Computed values

## AgAl12Mg16 [#8]
DFT (r2SCAN) results
G-modulus: 27.3 GPa
modulus of elasticity: 70.2 GPa
Poisson ratio (ν): 0.29
ρ_calc: 2.41 g cm⁻³
bulk modulus of elasticity: 54.8 GPa
universal elastic anisotropy (A_U): 0.40

## Ge3InPd4Sr2 [#115]
DFT (r2SCAN) results
G-modulus: 28.2 GPa
modulus of elasticity: 76.5 GPa
Poisson ratio (ν): 0.36
ρ_calc: 7.55 g cm⁻³
bulk modulus of elasticity: 88.7 GPa
universal elastic anisotropy (A_U): 0.72

## CaAg [Cmcm]
DFT (r2SCAN) results
G-modulus: 14.7 GPa
modulus of elasticity: 39.1 GPa
Poisson ratio (ν): 0.33
ρ_calc: 4.58 g cm⁻³
bulk modulus of elasticity: 37.7 GPa
universal elastic anisotropy (A_U): 0.79

## CuKSn3 [#107], ISPIN = 1
r2SCAN+rVV10 results
G-modulus: 18.5 GPa
modulus of elasticity: 49.2 GPa

## Al4PdSi [#166]
DFT (r2SCAN) results
G-modulus: 37.2 GPa
modulus of elasticity: 99.2 GPa
Poisson ratio (ν): 0.33
ρ_calc: 3.84 g cm⁻³
bulk modulus of elasticity: 99.2 GPa
universal elastic anisotropy (A_U): 1.4

## Al2FeMnPt2Ti2 [#115]
DFT (r2SCAN) results
G-modulus: 103 GPa
modulus of elasticity: 263 GPa
Poisson ratio (ν): 0.28
ρ_calc: 9.85 g cm⁻³
bulk modulus of elasticity: 197 GPa
universal elastic anisotropy (A_U): 0.14

## Ni4AlSi3 [R3]
DFT (r2SCAN) results
G-modulus: 75.9 GPa
modulus of elasticity: 202 GPa
Poisson ratio (ν): 0.33
ρ_calc: 6.39 g cm⁻³
bulk modulus of elasticity: 199 GPa
universal elastic anisotropy (A_U): 0.07

## La4NiPt2 [#12]
DFT (r2SCAN) results
G-modulus: 15.4 GPa
modulus of elasticity: 41.8 GPa
Poisson ratio (ν): 0.36
ρ_calc: 8.30 g cm⁻³
bulk modulus of elasticity: 48.6 GPa
universal elastic anisotropy (A_U): 0.41

## PtGa5 [I4/mcm]
DFT (r2SCAN) results
G-modulus: 54 GPa
modulus of elasticity: 138 GPa

## Fe8Ti3O18 [C2/m]
r2SCAN+U results
G-modulus: 47 GPa
modulus of elasticity: 124 GPa

## HgGa2O4 [Fd-3m]
r2SCAN+rVV10 results
G-modulus: 49 GPa
modulus of elasticity: 134 GPa

## FeCrN2 [I-42d]
DFT (r2SCAN) results
G-modulus: 61 GPa
modulus of elasticity: 166 GPa

## AgGa2Pd8 [#12]
DFT (r2SCAN) results
G-modulus: 42.6 GPa
modulus of elasticity: 117 GPa
Poisson ratio (ν): 0.38
ρ_calc: 11.1 g cm⁻³
bulk modulus of elasticity: 159 GPa
universal elastic anisotropy (A_U): 1.5

## Mg5MnO6 [C2/m]
r2SCAN+U results
G-modulus: 119 GPa
modulus of elasticity: 288 GPa
Poisson ratio (ν): 0.21
ρ_calc: 3.92 g cm⁻³
bulk modulus of elasticity: 165 GPa
universal elastic anisotropy (A_U): 0.18

## AgPt4Si3Sr2 [#115]
DFT (r2SCAN) results
G-modulus: 24.1 GPa
modulus of elasticity: 68.0 GPa
Poisson ratio (ν): 0.41
ρ_calc: 9.97 g cm⁻³
bulk modulus of elasticity: 122 GPa
universal elastic anisotropy (A_U): 0.67

## Magnéli phase O9V5
r2SCAN+U results
G-modulus: 92 GPa

## Co19Ir5 [#187]
DFT (r2SCAN) results
G-modulus: 83 GPa
modulus of elasticity: 224 GPa

## AlB2-type uranium diboride
DFT (r2SCAN) results
G-modulus: 214 GPa
modulus of elasticity: 476 GPa
Poisson ratio (ν): 0.11
ρ_calc: 12.9 g cm⁻³
bulk modulus of elasticity: 204 GPa
universal elastic anisotropy (A_U): 0.12
observed: shear modulus 130 GPa, Young's modulus 316.3 GPa (polycrystal, resonant ultrasound), density 12.7 g/cm³ (hexagonal), bulk modulus 216 GPa

## hohmannite (Fe2O(SO4)2·8H2O) [P-1]
r2SCAN+U+rVV10 results
G-modulus: 15.7 GPa
modulus of elasticity: 41.0 GPa
Poisson ratio (ν): 0.31
ρ_calc: 2.35 g cm⁻³
bulk modulus of elasticity: 33.8 GPa
universal elastic anisotropy (A_U): 1.1
observed: density 2.255 g/cm³ (hohmannite, measured specific gravity)

## Li3Mo2N4 [#187]
DFT (r2SCAN) results
G-modulus: 93 GPa
modulus of elasticity: 230 GPa

## Ag6F12V [#148]
DFT (r2SCAN) results
G-modulus: 4.7 GPa
modulus of elasticity: 13.5 GPa
Poisson ratio (ν): 0.45
ρ_calc: 5.41 g cm⁻³
bulk modulus of elasticity: 45.9 GPa
universal elastic anisotropy (A_U): 5.3

## SrCu2O3 [Cmmm]
DFT (r2SCAN) results
G-modulus: 52.3 GPa
modulus of elasticity: 135 GPa
Poisson ratio (ν): 0.29
ρ_calc: 5.51 g cm⁻³
bulk modulus of elasticity: 89.6 GPa
universal elastic anisotropy (A_U): 3.3

## C2HfSb2Zr3 [#156]
DFT (r2SCAN) results
G-modulus: 59.8 GPa
modulus of elasticity: 158 GPa
Poisson ratio (ν): 0.32
ρ_calc: 8.36 g cm⁻³
bulk modulus of elasticity: 145 GPa
universal elastic anisotropy (A_U): 1.8

## BO5SiY [#152]
DFT (r2SCAN) results
G-modulus: 54.0 GPa
modulus of elasticity: 145 GPa
Poisson ratio (ν): 0.35
ρ_calc: 4.13 g cm⁻³
bulk modulus of elasticity: 159 GPa
universal elastic anisotropy (A_U): 1.7